Computed values

AlFe3Y2 in R-3m by r2SCAN -> formation energy -0.12 eV/atom
Zr3Mn in Cmcm by r2SCAN -> bulk modulus 88 GPa
Nb4Ti in Fmmm by r2SCAN -> formation energy 0.02 eV/atom
AuIr2Mg3Y3 in P-62m, (10-10) face, t_film = 12.7 Å by optB88-vdW (remark: doubtful: it includes the strain energy of another functional's geometry) -> surface energy 1.28 J/m2
aluminium vanadate (AlVO4) in C2/m by r2SCAN -> elastic constant (C11) 318 GPa, elastic constant (C12) 146 GPa, elastic constant (C13) 103 GPa, elastic constant (C22) 398 GPa, elastic constant (C23) 100 GPa, elastic constant (C33) 226 GPa
Ag2BaO4Sr in I4/mmm by r2SCAN (remark: metallic, and in good metals electrons carry most of the heat) -> bulk over shear modulus 1.92, longitudinal sound speed 5.05 km/s, transverse sound speed 2.80 km/s, mean sound speed 3.12 km/s, Debye temperature 370 K, minimum lattice thermal conductivity 0.94 W/(m K)
LaZrPd2 in P4/mmm by rev-vdW-DF2 -> calculated band gap 0.00 eV
BiC2NiSc4 in P-6m2 by r2SCAN -> reflectance (450 nm) 43 %, reflectance (550 nm) 50 %, reflectance (633 nm) 47 %, reflectance (650 nm) 48 %
Ti3O in P312 by r2SCAN -> volume 13.5 Å³/atom [expt.: Ti3O (P-31c): volume = 13.72 Å³/atom (diffraction)]
ordered NbHg0.5Zn2.5 in P4/mmm by r2SCAN+rVV10 -> volume 15.6 Å³/atom
Ag2Ga2SSe3 in C2, electrons as charge carriers by r2SCAN + SOC -> Seebeck coefficient at 300 K (doping 1e+18 per cm³) -233 μV/K, Seebeck coefficient at 300 K (doping 1e+19 per cm³) -83 μV/K, Seebeck coefficient at 300 K (doping 1e+20 per cm³) -23 μV/K
AuGaTe3 in P-1 by PET-OMat-S (machine-learned potential) -> volume 32.8 Å³/atom
CaCuP in P63/mmc, holes by r2SCAN + SOC (remark: The undoped crystal's own electrons and holes change the coefficient by 10 μV/K or more up to 10¹⁹ per cm³ at 300 K, up to 10²⁰ at 600 K and up to 10²⁰ at 900 K, and the second set's often at heavier doping and lower temperature too. Those values hang on the overlap, and on giving electrons and holes the same relaxation time. r2SCAN can close a real gap. HSE06 gives these bands a gap of 0.40 eV) -> highest power factor over relaxation time (300 K) 4.0 ×10¹⁰ W/(m K² s), highest power factor over relaxation time (600 K) 12 ×10¹⁰ W/(m K² s), highest power factor over relaxation time (900 K) 21 ×10¹⁰ W/(m K² s)
ScHfAu6 in C2/m by r2SCAN -> width of hyperbolic range 0.00 eV, mean interband ε2 from 800 to 2500 nm 35
IrSe2F in C2/m, at 300 K by r2SCAN -> lattice thermal conductivity within one 100 nm grain (a) 11 W/(m K), lattice thermal conductivity within one 100 nm grain (b) 5.2 W/(m K), lattice thermal conductivity within one 100 nm grain (c) 8.7 W/(m K)
AlAuS2 in C2/c by r2SCAN -> distance to the next valence band 1.39 eV
Al12Mg16Y in I-43m by r2SCAN -> shear modulus 24.4 GPa, Young's modulus 64.0 GPa, Poisson ratio 0.31, density 2.32 g/cm³, hydrostatic bulk modulus 56.1 GPa, universal anisotropy index 0.39
SnSbP2 in R-3m by r2SCAN -> shear modulus 42.2 GPa, Young's modulus 108 GPa, Poisson ratio 0.28, density 5.77 g/cm³, hydrostatic bulk modulus 79.9 GPa, universal anisotropy index 0.80
amorphous Hf51Sr34La15 oxide by r2SCAN+rVV10 (remark: a learned potential made the glass; this method failed its lab check; its conductivities tend to be low) -> Allen-Feldman thermal conductivity (600 K) 0.762 W/(m K)
CrF6KMn in P-31c by r2SCAN+U -> electrons per atom (filled shells, K 3p) 6.0, band centre from the valence band top (filled shells, K 3p) -11.40 eV, electrons per atom (filled shells, Mn 3d) 5.1, band centre from the valence band top (filled shells, Mn 3d) -1.62 eV, electrons per atom (filled shells, Cr 3d) 3.9, band centre from the valence band top (filled shells, Cr 3d) -2.51 eV
antiperovskite tetracobalt nitride, +2% strain along the [111] axis, no transverse cell relaxation by r2SCAN -> density of states within about 0.2 eV of the Fermi level 0.878 states/eV per atom, spin polarisation near the Fermi level -77.75 %, largest spin moment on one atom 2.108 μB, energy relative to the unstrained cell 2.643 meV/atom, uniaxial stress, positive in tension 5.162 GPa [expt.: Co4N (Pm-3m): ordered moment = 1.48 μB (film, for Co, 300 K, XMCD)]
Ir2CuZn in P4mm, neutral Zn-on-Ir antisite (next to 4 Cu and 8 Ir), 32-atom cell by r2SCAN -> mean outward shift of the defect site's first shell of neighbours 0.002 Å, largest shift of a host atom 0.040 Å
Al2As2Ba in P2_1/c, free holes by HSE06 + SOC -> Seebeck coefficient at 600 K (doping 1e+18 per cm³) 632 μV/K, Seebeck coefficient at 600 K (doping 1e+19 per cm³) 434 μV/K, Seebeck coefficient at 600 K (doping 1e+20 per cm³) 240 μV/K, Seebeck coefficient at 600 K (doping 1e+21 per cm³) 77 μV/K
CoO9Sr3Ta2 in P-3m1 by r2SCAN+U -> bulk modulus 160 GPa